First-principles data

r2SCAN gives Pd$_4$RhY (#65) a shear modulus of 62.7 GPa, a Young's modulus of 166 GPa, a Poisson ratio of 0.33, a density of 9.80 g/cm³, a hydrostatic bulk modulus of 160 GPa and a universal anisotropy index of 0.24.

r2SCAN predicts that Ga$_5$InSc$_6$ (#71) has a unscreened plasma energy of free electrons of 3.48 eV, a least unscreened plasma energy over polarisations of 3.25 eV, a lowest plasmon of 14.03 eV, a plasmonic quality −ε1/ε2 at 633 nm of 0.05, a sunlight absorbed by an opaque piece of 42 % and a daylight through a 10 nm film of 19 %.

r2SCAN+rVV10 predicts that C$_7$H$_8$ClNO$_3$S (#9) has an electrons per atom (filled shells, N 2p) of 3.9, a band centre from the valence band top (filled shells, N 2p) of -7.10 eV, an electrons per atom (filled shells, S 3p) of 1.4, a band centre from the valence band top (filled shells, S 3p) of -6.16 eV, an electrons per atom (filled shells, Cl 3p) of 5.1 and a band centre from the valence band top (filled shells, Cl 3p) of -2.87 eV.

As measured, AuSn2 (Pbca) has a Young's modulus of 103 GPa (nanoindentation) and a density of 10.07 g/cm³ (ε, orthorhombic). r2SCAN predicts that epsilon-AuSn$_2$ has a shear modulus of 24.6 GPa, a Young's modulus of 65.8 GPa, a Poisson ratio of 0.34, a density of 9.75 g/cm³, a hydrostatic bulk modulus of 63.7 GPa and a universal anisotropy index of 0.49.